r2SCAN+rVV10 run on SnWO4(100) (Pnna) on Mg2SiO4(100) (Pnma) finished: work of separation = 1.00 J/m², shortest distance across = 1.93 Å, interface dipole = 1.54 eV
r2SCAN run on CdMg5S6 in C2/m finished: hole Frohlich coupling = 1.96, hole polaron binding = 92 meV, hole polaron mass = 1.0 m_e, mean longitudinal polar phonon = 46 meV
HSE06 run on GaInN4Sc2 in Amm2 finished: volume = 13.9 Å³/atom
r2SCAN + SOC run on Cs2Se3Zr in Cmcm finished: undoped Seebeck coefficient (a, 900 K) = -611 μV/K, undoped Seebeck coefficient (b, 900 K) = 605 μV/K, undoped Seebeck coefficient (c, 900 K) = 27 μV/K
r2SCAN run on Na2O2Pt in Immm finished: quadrupole coupling size (O) = 6.44 MHz, highest NQR line (O) = 1.82 MHz
r2SCAN run on LiZn2ScSe4 in I-42m finished: mean electron mass = 0.61 m_e
r2SCAN run on PuS3Y in Pnma finished: energy above hull = 2 meV/atom, cohesive energy = 5.53 eV/atom, density = 6.41 g/cm³, formation energy with spin-orbit coupling = -2.269 eV/atom
r2SCAN run on AgCa8N4 in I4/m finished: field gradient Vzz (Ag) = 5.98 ×10²¹ V/m², field gradient's asymmetry (Ag) = 0.00, field gradient Vzz (N) = -1.12 ×10²¹ V/m², field gradient's asymmetry (N) = 0.81, quadrupole coupling size (N) = 0.552 MHz, highest NQR line (N) = 0.525 MHz
LDA run on Cd2SSeTe2Zn2 in Pm (remark: without LO-TO splitting) finished: top optical phonon = 287 cm-1
LAK run on AgAl3Co2 in P4/mmm finished: volume = 13.5 Å³/atom
HSE06 run on (001) Ge2Sn surface in Cmcm, 3.4 Å layer with hydrogen surface passivation finished: calculated band gap = 0.67 eV
r2SCAN run on pyrite-type GeN2, 300 K finished: cubic forces at classical thermal displacements percent of harmonic = 9, four phonon percent of heat carrying phonons scattering = 2, tunnelling percent of conductivity = 0.00
r2SCAN+rVV10 with HSE06 band edges run on AlAs(110) (F-43m) grown on InGaP2(112) (P-4m2) [zincblende (110)], coincidence cell 4 (remark: this method missed its lab check) finished: valence offset (film less substrate) = -0.19 eV, conduction offset (film less substrate) = 0.01 eV
HSE06 run on F6LiMoV in P-31c finished: calculated least direct gap = 3.73 eV
PBEsol+DMFT run on FeNi3V2 in P4/mmm finished: largest lasting moment of a d shell in the paramagnet = 2.146 μB, largest instantaneous moment of a d shell = 2.551 μB
HSE06 run on CdS3Zn2 in Cmc21 finished: calculated band gap = 2.83 eV
TPSS run on Hf2Sb3Sn in P-4m2, (100)-plane biaxial strain: +2.25%, cell clamped out of plane finished: calculated band gap = 0.00 eV
r2SCAN run on Al4Ca2Cu3Ga in P-4m2 finished: mean Bader basin volume (Ca) = 14.0 Å³, mean Bader basin volume (Cu) = 25.4 Å³, mean Bader basin volume (Ga) = 25.3 Å³, mean Bader basin volume (Al) = 13.1 Å³
r2SCAN+rVV10 run on CeYH2I4 in P-6m2 finished: other spins edge below the valence band top = 1.35 eV, other spins edge above the conduction band bottom = 0.67 eV
r2SCAN run on ScIn2AlO6 in R3, at 600 K finished: lattice thermal conductivity = 5.0 W/(m K), isotopically pure lattice thermal conductivity = 5.0 W/(m K), lattice thermal conductivity in 100 nm grains = 3.5 W/(m K), lattice thermal diffusivity = 1.5 mm²/s, isochoric heat capacity = 3.41 MJ/(m³ K), heat capacity weighted anharmonic linewidth percent of frequency = 3.9
r2SCAN run on MnPt5Sb in P4/mmm finished: field gradient Vzz (Mn) = -0.28 ×10²¹ V/m², field gradient's asymmetry (Mn) = 0.00, quadrupole coupling size (Mn) = 2.26 MHz, highest NQR line (Mn) = 0.679 MHz, field gradient Vzz (Sb) = -3.55 ×10²¹ V/m², field gradient's asymmetry (Sb) = 0.00
vdW-DF-cx run on marcasite-type osmium diphosphide finished: energy of formation = -0.56 eV/atom; vs experimental value: formation enthalpy -33 kcal/mol (298 K)
r2SCAN with HSE06 band edges run on ScVO2(SeO3)2 in P21/c, interstitial Sc (remark: further charges may be stable) finished: relaxation energy (electron capture at charge +2) = 0.72 eV, mean phonon energy (electron capture at charge +2) = 59 meV, emission width at 300 K (electron capture at charge +2) = 0.54 eV
HSE06 run on wurtzite cadmium telluride in P63mc finished: calculated least direct gap = 1.61 eV, calculated band gap with spin-orbit coupling = 1.31 eV, calculated least direct gap with spin-orbit coupling = 1.31 eV; vs experimental value: CdTe (P63mc): band gap 1.47 eV (film, UV-Vis absorption)
r2SCAN+rVV10 run on B2BaS6Te2 in P-1 finished: shear modulus = 7.3 GPa, Young's modulus = 19.4 GPa, Poisson ratio = 0.34, density = 3.43 g/cm³, hydrostatic bulk modulus = 17.9 GPa, universal anisotropy index = 3.3
r2SCAN run on LaMn2Si3 in Cmcm finished: net moment = 0.00 μB/atom
PET-OMat-S (machine-learned potential) run on AsHgP in P3m1 (remark: doubtful: it relaxed to a cell whose proportions differ from the given one's by over 8%) finished: elastic constant C44 = 0.92 GPa, Poisson's ratio (Hill average) = 0.243
r2SCAN run on Mg2Pd4SbSn in R-3m finished: interband ε2 (3 eV) = 14, interband ε2 (5 eV) = 6.5
PET-OMAD-S (machine-learned potential) run on ordered MoAs0.5P0.5 in Pmc21 finished: lowest optical phonon at the zone centre (negative if imaginary) = 147.4 cm⁻¹
r2SCAN run on BrCsF2 in R-3m, +0.75% biaxial strain parallel to (0001) finished: lowest optical phonon at the zone centre (negative if imaginary) = 69.64 cm⁻¹, mean electronic relative permittivity = 2.574, long-wavelength refractive index (mean over directions) = 1.604, birefringence (extraordinary less ordinary index) = 0.227
r2SCAN+D3(BJ)-ATM run on As2Cu3K2Rb in R-3m, Sn incorporated on the As sublattice (SnAs), 1 in every 8 substituted finished: net spin moment of the cell = 1 μB, largest spin moment on one atom = 0.157 μB
r2SCAN+rVV10 run on LiUBr6 in C2/c finished: net moment = 0.00 μB/atom